{"formula": "Li2O6SbTa", "sg": "R-3, No. 148", "xc": "PBE", "hole eff. mass (directional harmonic avg.) [m_0]": 2.124, "G_Hill [GPa]": 101.8, "isotropic Young's modulus in the Voigt–Reuss–Hill (VRH) scheme [GPa]": 248.4, "elastic constant C11 [GPa]": 274.4, "elastic constant C12 [GPa]": 54.92}
{"formula": "Sc-Ag-Pb compound ScAgPb", "sg": "P63mc, No. 186", "xc": "r²SCAN", "magnetic moment per atom [Bohr magnetons per atom]": 0.00}
{"formula": "NiAs-type CuSn", "experiment": "volume 19.33 Å³/atom (diffraction)", "xc": "LDA", "volume per atom [Å³/atom]": 17.8}
{"formula": "TaNb2O3 (tantalum niobium oxide)", "sg": "P4/mmm, No. 123", "xc": "r²SCAN", "density [g cm⁻³]": 9.20, "formation energy with respect to competing phases [meV atom⁻¹]": 5, "atomization energy per atom [eV per atom]": 7.09, "total DOS at the Fermi energy [per eV per atom]": 0.32}